First-principles data

crystal & space group & case & functional & result & expt. \\
\hline
B$_{6}$Fe$_{4}$O$_{13}$ & I$\bar{4}$2m & - & harmonic phonons (r²SCAN+U, with PBEsol+U's Born charges) & upper limit over lower limit of the lowest-frequency gap in the r2SCAN+U phonon spectrum (set to 1 without a gap) 1; r2SCAN+U ZPE 108.0 meV/atom; vibrational contribution to the entropy at T = 298 K from r2SCAN with a Hubbard U correction 276 J/(mol K); vibrational heat capacity C$_{v}$ at 298 K from r2SCAN+U harmonic phonons 322 J/(mol K) & - \\
NiO & Fm$\bar{3}$m & - & harmonic phonons (r²SCAN+U, with PBEsol+U's Born charges) & upper limit over lower limit of the lowest-frequency gap in the r2SCAN+U phonon spectrum (set to 1 without a gap) 1.03; r2SCAN+U ZPE 60.5 meV/atom; vibrational contribution to the entropy at T = 298 K from r2SCAN with a Hubbard U correction 37.0 J/(mol K); vibrational heat capacity C$_{v}$ at 298 K from r2SCAN+U harmonic phonons 40.2 J/(mol K); volumetric specific heat at 298 K from r2SCAN+U harmonic phonons 3.65 MJ/(m³·K) & standard entropy 9.24 cal/(mol K) (298.1 K, low-temperature calorimetry), heat capacity 10.6 cal/(mol K) (298 K) \\
α-O$_{4}$Sr$_{2}$V & I4/mmm & - & harmonic phonons (r²SCAN+U, with PBEsol+U's Born charges) & upper limit over lower limit of the lowest-frequency gap in the r2SCAN+U phonon spectrum (set to 1 without a gap) 1; r2SCAN+U ZPE 56.0 meV/atom; vibrational contribution to the entropy at T = 298 K from r2SCAN with a Hubbard U correction 157.5 J/(mol K); vibrational heat capacity C$_{v}$ at 298 K from r2SCAN+U harmonic phonons 142.8 J/(mol K) & heat capacity 158 J/(mol K) (280.4 K, quoted from the authors' unpublished work) \\
O$_{9}$SrV$_{4}$ & P4/n & - & harmonic phonons (r²SCAN+U, with PBEsol+U's Born charges) & upper limit over lower limit of the lowest-frequency gap in the r2SCAN+U phonon spectrum (set to 1 without a gap) 1.39; r2SCAN+U ZPE 74.1 meV/atom; vibrational contribution to the entropy at T = 298 K from r2SCAN with a Hubbard U correction 259 J/(mol K); vibrational heat capacity C$_{v}$ at 298 K from r2SCAN+U harmonic phonons 255 J/(mol K) & - \\
LiO$_{10}$V$_{4}$ & P2$_{1}$ & element: O & harmonic phonons (r²SCAN+U, with PBEsol+U's Born charges) & upper limit over lower limit of the lowest-frequency gap in the r2SCAN+U phonon spectrum (set to 1 without a gap) 1.02; r2SCAN+U ZPE 74.8 meV/atom; vibrational contribution to the entropy at T = 298 K from r2SCAN with a Hubbard U correction 285 J/(mol K); vibrational heat capacity C$_{v}$ at 298 K from r2SCAN+U harmonic phonons 272 J/(mol K); normalized first moment of the O-projected phonon density of states (r2SCAN+U) 432 cm⁻¹; r2SCAN+U mean force constant of O 248 N/m & - \\
Nd$_{3}$Ni$_{2}$O$_{9}$Ta & P2$_{1}$/c & - & harmonic phonons (r²SCAN+U, with PBEsol+U's Born charges) & upper limit over lower limit of the lowest-frequency gap in the r2SCAN+U phonon spectrum (set to 1 without a gap) 1.09; r2SCAN+U ZPE 59.5 meV/atom; vibrational contribution to the entropy at T = 298 K from r2SCAN with a Hubbard U correction 322 J/(mol K); vibrational heat capacity C$_{v}$ at 298 K from r2SCAN+U harmonic phonons 300 J/(mol K) & - \\
La3Ni2O7 & P21/m & element: O & r²SCAN+U, harmonic & upper limit over lower limit of the lowest-frequency gap in the r2SCAN+U phonon spectrum (set to 1 without a gap) 1; r2SCAN+U ZPE 53.2 meV/atom; vibrational contribution to the entropy at T = 298 K from r2SCAN with a Hubbard U correction 284 J/(mol K); normalized first moment of the O-projected phonon density of states (r2SCAN+U) 356 cm⁻¹; r2SCAN+U mean force constant of O 140 N/m; r2SCAN+U rms vibrational amplitude of O per Cartesian direction at 0 K 0.0618 Å & - \\
rutile-type CrO$_{2}$ & - & - & r²SCAN+U, harmonic & upper limit over lower limit of the lowest-frequency gap in the r2SCAN+U phonon spectrum (set to 1 without a gap) 1; r2SCAN+U ZPE 78.2 meV/atom; vibrational contribution to the entropy at T = 298 K from r2SCAN with a Hubbard U correction 40.5 J/(mol K) & standard entropy 51 J/(mol K) (298 K) \\
CuGd$_{3}$O$_{6}$ & P$\bar{1}$ & element: Cu & harmonic phonons (r²SCAN+U, with PBEsol's Born charges) & upper limit over lower limit of the lowest-frequency gap in the r2SCAN+U phonon spectrum (set to 1 without a gap) 1.02; r2SCAN+U ZPE 58.1 meV/atom; vibrational contribution to the entropy at T = 298 K from r2SCAN with a Hubbard U correction 221 J/(mol K); vibrational heat capacity C$_{v}$ at 298 K from r2SCAN+U harmonic phonons 201 J/(mol K); average vibrational frequency of Cu atoms (r2SCAN+U) 273 cm⁻¹; r2SCAN+U mean force constant of Cu 372.2 N/m & - \\
CoKO$_{2}$ & I$\bar{4}$2d & - & harmonic phonons (r²SCAN+U+rVV10, with PBEsol+U's Born charges) & upper limit over lower limit of the lowest-frequency gap in the r2SCAN+U phonon spectrum (set to 1 without a gap) 1.34; r2SCAN+U ZPE 52.4 meV/atom; vibrational contribution to the entropy at T = 298 K from r2SCAN with a Hubbard U correction 103.2 J/(mol K); vibrational heat capacity C$_{v}$ at 298 K from r2SCAN+U harmonic phonons 82.8 J/(mol K) & - \\
BaMn$_{3}$O$_{4}$ & Pmmm & element: O & harmonic phonons (r²SCAN+U, with PBEsol+U's Born charges) & upper limit over lower limit of the lowest-frequency gap in the r2SCAN+U phonon spectrum (set to 1 without a gap) 1; r2SCAN+U ZPE 45.7 meV/atom; vibrational contribution to the entropy at T = 298 K from r2SCAN with a Hubbard U correction 205.6 J/(mol K); vibrational heat capacity C$_{v}$ at 298 K from r2SCAN+U harmonic phonons 174.4 J/(mol K); normalized first moment of the O-projected phonon density of states (r2SCAN+U) 326 cm⁻¹; r2SCAN+U mean force constant of O 111 N/m & - \\
Li$_{2}$O$_{3}$Ti & C2/c & - & r²SCAN+U, harmonic & upper limit over lower limit of the lowest-frequency gap in the r2SCAN+U phonon spectrum (set to 1 without a gap) 1.05; r2SCAN+U ZPE 73.4 meV/atom; vibrational contribution to the entropy at T = 298 K from r2SCAN with a Hubbard U correction 91.2 J/(mol K); volumetric specific heat at 298 K from r2SCAN+U harmonic phonons 3.53 MJ/(m³·K) & Li2O3Ti (A): standard entropy 91.76 J/(mol K) (298 K) \\